First-principles data

Task: estimate the r2SCAN+rVV10 result for Ca6SbAs2I3 (space group C2/m).
Answer: electrons per atom (filled shells, Sb 5s) 1.7, band centre from the valence band top (filled shells, Sb 5s) -7.77 eV, electrons per atom (filled shells, Sb 5p) 5.1, band centre from the valence band top (filled shells, Sb 5p) -0.69 eV, electrons per atom (filled shells, As 4s) 1.8 and band centre from the valence band top (filled shells, As 4s) -9.18 eV

Q: What does r2SCAN meta-GGA give for the (001) surface of monoclinic Sr2P6O17 (space group P21, no. 4) (top layer O, then PO3 (out of PO4), half a layer of P, O (out of PO4) and Sr, from the bulk band edges)?
A: The surface electron affinity is 1.66 eV.

Task: estimate the r2SCAN shifted to the HSE06 gap result for monoclinic HgLiRbF4 (space group P21/m, no. 11).
Answer: refractive index at 589 nm (along b) 1.55, refractive index at 589 nm (at 27° from a) 1.57 and refractive index at 589 nm (at 38° from c) 1.58

Task: estimate the r2SCAN meta-GGA result for monoclinic PtMg2Ag3O6 (space group C2/m, no. 12).
Answer: nearest neighbours (Pt–O) 2.00 Å, nearest neighbours (Ag–O) 2.05 Å and nearest neighbours (Mg–O) 2.07 Å

Q: What does r2SCAN meta-GGA give for orthorhombic BeZnS2 (space group Pna21, no. 33)?
A: The highest phonon frequency is 605 cm-1, the highest longitudinal phonon frequency at gamma is 605 cm-1, the mean phonon frequency is 304 cm-1, the Debye temperature of the mean phonon frequency is 584 K, the widest phonon gap is 131 cm-1 and the zero point energy is 56.6 meV/atom.

Task: estimate the r2SCAN+rVV10 result for triclinic C8H24Cl2CuN4O8 (space group P-1, no. 2).
Answer: effective density of valence states at 300 K 7.3e+20 per cm³, distance to the next valence band of its spin 1.33 eV and distance to the valence top of the other spin 0.94 eV

Q: What does evGW0@r2SCAN give for monoclinic C6H4ClNO (space group P21, no. 4)?
A: The calculated band gap is 2.58 eV.

Task: estimate the HSE06 hybrid DFT result for the P-As pair (P(N)–As(N)) in gallium nitride.
Answer: binding energy (positive if they attract) (As_N(+1) + P_N(+1) → As_N–P_N(+2)) 1.44 eV, binding energy (positive if they attract) (As_N(+1) + P_N(0) → As_N–P_N(+1)) 0.62 eV and binding energy (positive if they attract) (As_N(0) + P_N(0) → As_N–P_N(0)) -0.02 eV

Task: estimate the r2SCAN meta-GGA result for ZrAu3 (space group Pmmn).
Answer: permittivity at 633 nm (ε1) 1.0 and permittivity at 633 nm (ε2) 18

Q: What does r2SCAN meta-GGA give for tetragonal indium tellurate (space group P42/mnm, no. 136)?
A: The hole mass (in the ab plane) is 1.9 m_e and the hole mass (along c) is 2.4 m_e.

Task: estimate the r2SCAN meta-GGA result for triclinic BaPdI4O12 (space group P1, no. 1).
Answer: calculated least direct gap with spin-orbit coupling 2.34 eV
In experiments on BaPdI4O12 (P1), the band gap is 1.97 eV (UV-vis diffuse reflectance).

Task: estimate the r2SCAN+U result for hexagonal yttrium orthoferrite (space group P63cm, no. 185).
Answer: energy above hull 25 meV/atom and density 5.11 g/cm³
When YFeO3 (perovskite, Pnma) is measured, the density is 5.667 g/cm³ (from unit-cell volume).

Task: estimate the r2SCAN+rVV10 result for Pm-3m ScRh3(111) on P63/m Ca5P3O12F(0001).
Answer: shortest distance across 2.12 Å and interface dipole 1.42 eV

Task: estimate the r2SCAN+rVV10 result for orthorhombic La4NTeSe2 (space group Cmcm, no. 63).
Answer: interband ε2 (3 eV) 3.9 and interband ε2 (5 eV) 7.1

Q: What does DFT (PBEsol) give for a (110)-oriented film of PdRhScMg (about 11 Å thick, with cadmium in place of the outermost magnesium)?
A: The density of states within about 0.2 eV of the Fermi level is 0.438 states/eV per atom.

Q: What does HSE06 hybrid DFT give for tetragonal PuLaLi2F8 (space group I-4, no. 82)?
A: The calculated band gap is 3.71 eV.

Q: What does r2SCAN meta-GGA give for tetragonal RuMg2Er2 (space group I4/mmm, no. 139)?
A: The percent change of axes for 1 percent of volume (a) is 0.16 and the percent change of axes for 1 percent of volume (c) is 0.69.

Task: estimate the r2SCAN+U result for CuCoF4 (space group I4/mcm) (remark: elastically unstable).
Answer: elastic constant (C11) 119 GPa, elastic constant (C12) 146 GPa, elastic constant (C13) 71.0 GPa, elastic constant (C33) 255 GPa, elastic constant (C44) 35.0 GPa and elastic constant (C66) 48.7 GPa

Q: What does r2SCAN+rVV10 give for monoclinic MgSO4·4H2O (space group P21/c, no. 14)?
A: The electron mass (along b) is 0.51 m_e, the electron mass (at 14° from c) is 0.52 m_e and the electron mass (at 14° from the normal to the bc plane) is 0.53 m_e.

Task: estimate the r2SCAN meta-GGA result for orthorhombic thallium fluoroberyllate (space group Pnma, no. 62).
Answer: electron density of states mass 1.7 m_e, effective density of conduction states at 300 K 5.5e+19 per cm³, distance to the next conduction band 0.00 eV, hole mass 8.3 m_e, hole density of states mass 14 m_e and effective density of valence states at 300 K 1.3e+21 per cm³

Q: What does r2SCAN meta-GGA give for Cs4Zn3F10 (space group Cmce)?
A: The rms displacement at 298 K (Cs, a) is 0.126 Å, the rms displacement at 298 K (Cs, b) is 0.127 Å, the rms displacement at 298 K (Cs, c) is 0.151 Å, the rms displacement at 298 K (Zn, a) is 0.107 Å, the rms displacement at 298 K (Zn, b) is 0.109 Å and the rms displacement at 298 K (Zn, c) is 0.102 Å.

Q: What does r2SCAN+rVV10 and r2SCAN give for monoclinic InSeS (space group P21/c, no. 14)?
A: The electron Frohlich coupling is 0.912, the electron polaron binding is 26 meV, the electron polaron mass is 0.58 m_e, the hole Frohlich coupling is 1.54, the hole polaron binding is 46 meV and the hole polaron mass is 1.5 m_e.

Task: estimate the HSE06 hybrid DFT result for Ga4B3As7 (space group Cm).
Answer: calculated widest gap near the Fermi level 0.916 eV and calculated gap between filled and empty levels 0.916 eV

Task: estimate the r2SCAN meta-GGA result for SrPd3Au2 (space group P6/mmm).
Answer: energy of formation -0.52 eV per atom